Calculations on CoRu<sub>3</sub> (space group P-6m2) with PBEsol+DMFT at 600 K with a fixed double counting yield a minimum of the magnetic-ion character at the VBM and at the CBM (DMFT, 0 if gapless or if the gap is set by a wide band) of 0.00 % and a DMFT average long-lived local moment per Co atom of 0.59 μ_B.

With r²SCAN, we obtain for LiTaTe<sub>3</sub>O<sub>12</sub> (space group P1) a V/N of 12 Å3/atom.

With HSE06, we obtain for pyrochlore Lu2V2O7 (space group Fd-3m) a maximum magnetic moment on an individual atom of 0.82 μ_B, a magnetic polarization J of 0.19 T and an energetic preference for ferromagnetism over the lowest-lying alternative ordering of 5 meV per magnetic atom. When it is measured, the ordered moment is 0.97 μB (powder, for V, 5 K, SQUID saturation moment per V) and the net moment is 0.176 μB/atom (at 5 K, by magnetisation measurements, on a polycrystal).

With the study of a defect (r2SCAN, against HSE06's band edges), we obtain for a Ti<sub>Bi</sub> center in Bi<sub>7</sub>Ta<sub>3</sub>O<sub>18</sub> (space group C2/m) a defect formation energy (DFE) with E<sub>F</sub> at the center of the band gap, under defect-favoring growth conditions of 0.70 eV.

With r²SCAN, we obtain for ZnInGaSe<sub>2</sub>S<sub>2</sub> (space group C2) a ⟨V<sub>Bader</sub>⟩(Zn) of 14.2 Å3, a ⟨V<sub>Bader</sub>⟩(In) of 19.8 Å3, a ⟨V<sub>Bader</sub>⟩(Ga) of 13.5 Å3, a ⟨V<sub>Bader</sub>⟩(Se) of 32.4 Å3 and a ⟨V<sub>Bader</sub>⟩(S) of 29.3 Å3.

With HSE06, we obtain for OsRuFe<sub>2</sub>P<sub>8</sub> (space group C2/m) (ε_[001] = -1%, uniaxial) a first-shell Fe bond distance (max.) of 2.248 Å and a strain averaged over the two transverse directions of 0.169 %.

With HSE06, we obtain for ZnBeTe<sub>2</sub> (space group Pna2<sub>1</sub>) a computed band gap of 2.8 eV.

Calculations on Zr2MnCu (space group Immm) (-1.5% biaxial strain in the (001) plane) with r²SCAN yield a first-shell Cu bond distance (max.) of 3.239 Å and an out-of-plane strain normal to (001) of 1.648 %.

With r2SCAN with spin–orbit coupling, we obtain for p-type carriers in Ba<sub>3</sub>Sc<sub>4</sub>O<sub>9</sub> (space group R-3m) a Seebeck coefficient S at room temperature and doping concentration 1e+18 cm⁻³ of 540 μV/K, a Seebeck coefficient S at room temperature and doping concentration 1e+19 cm⁻³ of 343 μV/K, a Seebeck coefficient S at room temperature and doping concentration 1e+20 cm⁻³ of 161 μV/K and a Seebeck coefficient S at room temperature and doping concentration 1e+21 cm⁻³ of 83 μV/K.

Calculations on P6/mmm YSi2(10-10) on F-43m ZnTe(100) with r2SCAN+rVV10 (remark: this method failed a lab check: work of separation) yield an ideal work of separation (W<sub>sep</sub>) of 0.49 J/m^2.

Calculations on platinum diffusing interstitially in cuprite Cu<sub>2</sub>O (charge state 0) with r²SCAN (remark: The lowest form's or the saddle's largest moves, in the smaller cell and then in HSE06, add up to over 0.8 Å, so HSE06's value is less sure) yield a 3D migration energy barrier E<sub>m</sub> of 0.54 eV.

Calculations on an Ir<sub>Ta</sub> center in M'-YTaO<sub>4</sub> (1 out of 4) with r2SCAN+D3(BJ)-ATM yield a ΔE<sub>sub</sub> of 9.5 eV.